| crystal | symmetry | system | theory | remark | result | measured |
|---|---|---|---|---|---|---|
| 1L SnSe contacted by Sb(01-12) | - | - | r²SCAN+rVV10 | - | unrelaxed work of separation W_sep 0.456 J m⁻²; vertical distance between the monolayer and the surface 3.33 Å; contact work function 4.22 eV; vacuum-level shift ΔE_vac upon sheet adsorption -0.0454 eV | - |
| Nb3Co2Si | Fd-3m, cubic | - | r²SCAN | - | η of the EFG at Si 0.00 | - |
| RbTl2InBr6 | R-3, rhombohedral | - | r²SCAN+rVV10 | - | electron eff. mass (ab plane) 6.3 mₑ; electron effective mass along the c axis 2.1 mₑ | - |
| cadmium selenide | R3m, rhombohedral | - | r²SCAN+rVV10 | - | mean atomic volume 28 Å^3/atom | CdSe (P63mc): volume 28.05 Å³/atom (diffraction) |
| Ba2SrB2S6 | C2/m, monoclinic | electron carriers | r²SCAN + SOC | - | maximum PF/τ at room temperature with a Seebeck coefficient of at least 100 μV/K in magnitude 5.6 ×10¹⁰ W/(m K² s) | - |
| Ba7W4O19 | C2/m, monoclinic | - | r²SCANh | - | formation energy from the elements -2.9 eV atom⁻¹ | - |
| Sr3W2O9 | C2/c | C on O's site, site 8f at 0.24 0.43 0.26 | r²SCAN with HSE06 band edges | - | emission bandwidth at room temperature for hole capture by a center of charge +1 0.74 eV | - |
| Ni5Pt | Cmmm, orthorhombic | - | r²SCAN | - | free-carrier plasma energy without interband screening 6.66 eV; lowest bare plasma energy over all polarisations 6.57 eV; plasmonic figure of merit −ε′/ε″ at 633 nm 0.67; solar energy absorption of an opaque layer 26 %; T_lum (film thickness 10 nm) 18 %; width of the hyperbolic frequency range 0.00 eV | - |
| nickel manganite | Imma, orthorhombic | - | r²SCAN+U | - | 1D u_rms(Ni) at 298 K 0.068 Å; 1D u_rms(Mn) at 298 K 0.067 Å; 1D u_rms(O) at 298 K 0.074 Å | - |
| Mg3Au4Al7 | C2/m, monoclinic | - | r²SCAN | - | 5d-projected local density of states at the Fermi level per eV per gold atom 0.061; 3p-projected local density of states at the Fermi level per eV per aluminum atom 0.29 | - |
| Zr5CBi3 | P63/mcm, hexagonal | - | r²SCAN | - | absorptive part ε_2 of the interband dielectric function averaged from 800 to 2500 nm 34 | - |
| 1L PdSe2 contacted by CoSi2(111) | - | - | r²SCAN+rVV10 | the sheet didn't stay whole | unrelaxed work of separation W_sep 2.42 J m⁻²; vertical distance between the monolayer and the surface 2.21 Å; contact work function 5.29 eV; vacuum-level shift ΔE_vac upon sheet adsorption -0.158 eV | - |